Q: What does r2SCAN with HSE06 band edges give for Ag_K in K3P6N11 [P4132, cubic] (Wyck. 4a, frac. coords. 0.38 0.38 0.38)?
A: The number of singly occupied orbitals in the +1 charge state is 1, the number of singly occupied orbitals in the 0 charge state is 0.00, the number of singly occupied orbitals in the -1 charge state is 1 and the number of singly occupied orbitals in the -2 charge state is 0.00.

Q: What does r2SCAN+SOC give for electrons in CN [Pnnm, orthorhombic]?
A: The Seebeck coefficient S at T = 600 K and doping concentration 1e+18 cm⁻³ is -698 μV K⁻¹, the Seebeck coefficient S at T = 600 K and doping concentration 1e+19 cm⁻³ is -500 μV K⁻¹, the Seebeck coefficient S at T = 600 K and doping concentration 1e+20 cm⁻³ is -303 μV K⁻¹ and the Seebeck coefficient S at T = 600 K and doping concentration 1e+21 cm⁻³ is -120 μV K⁻¹.

Q: What does PET-MAD, harmonic, on a structure that the potential relaxed and DFT didn't give for AgTiVO5 [Pnma]?
A: The lowest zone-center optical phonon frequency (MLIP, imaginary shown as negative) is 18 cm^-1, the ω_max(Γ) (MLIP, no LO-TO splitting) is 884 cm^-1, the lowest phonon frequency at cell-doubling wavevectors from a machine-learning potential (negative if imaginary) is 27 cm^-1, the largest imaginary phonon frequency from a machine-learning potential (given as negative, 0 if none) is 0 cm^-1, the MLIP maximum phonon frequency is 923 cm^-1 and the MLIP-predicted mean phonon wavenumber is 344 cm^-1.

Task: estimate the DFT-r2SCAN result for FeGe [C2/m].
Answer: d(log moment)/d(log volume) 1.02 and B 111 GPa
Experimentally, FeGe (cubic B20, P213) has a bulk modulus of 135 GPa (230 K, high-pressure synchrotron powder diffraction).

Task: estimate the r2SCAN+U result for CsRb2Mo3F12 [R-3m, rhombohedral].
Answer: electric field gradient V_zz at Cs 8.82 ×10²¹ V/m², cesium electric field gradient (EFG) asymmetry parameter 0.00, modulus of the cesium nuclear quadrupole coupling e²Qq/h 0.731 MHz, highest Cs NQR frequency 0.157 MHz, electric field gradient V_zz at Rb -3.72 ×10²¹ V/m² and rubidium electric field gradient (EFG) asymmetry parameter 0.00

Q: What does DFT-r2SCAN give for Ge_Al in Mg3Zn8Al [R3m, rhombohedral] (sublattice concentration 1/4)?
A: The energy of substitution is 0.39 eV.

Task: estimate the DFT-r2SCAN result for Mn5Pd6Ge [C2/m, monoclinic].
Answer: number of electrons in occupied 3d states per Mn atom 5.4, occupied Mn 3d band centre relative to E_F -3.43 eV, number of electrons in occupied 4d states per Pd atom 9.4, occupied Pd 4d band centre relative to E_F -3.56 eV, number of electrons in occupied 4s states per Ge atom 1.5 and occupied Ge 4s band centre relative to E_F -9.25 eV

Q: What does DFT-r2SCAN give for HfCuGeAs [P4/nmm, tetragonal]?
A: The V/N is 16.4 Å³/atom.

Task: estimate the DFT-r2SCAN result for CeHSe [P63/mmc].
Answer: E_above_hull 0.0 meV per atom, cohesive energy 4.61 eV atom⁻¹ and crystallographic density D_x 6.40 g/cm³

Q: What does DFT-r2SCAN give for the (Ge_C + Be_C) complex in diamond (C) (remark: at or just beyond a band edge in HSE06)?
A: The ε(+1/0) − E_v is -0.22 eV.

Q: What does r2SCAN+rVV10 give for GdAsTe [Pnma, orthorhombic]?
A: The mean Bader charge on gadolinium atoms is 1.67 e, the mean Bader charge on arsenic atoms is -0.62 e and the mean Bader charge on tellurium atoms is -1.05 e.

Task: estimate the r2SCAN+rVV10 result for FrEuZnTe3 [Cmcm, orthorhombic].
Answer: electric field gradient V_zz at Zn -2.73 ×10²¹ V/m², zinc electric field gradient (EFG) asymmetry parameter 0.37, modulus of the zinc nuclear quadrupole coupling e²Qq/h 8.04 MHz and highest Zn NQR frequency 2.35 MHz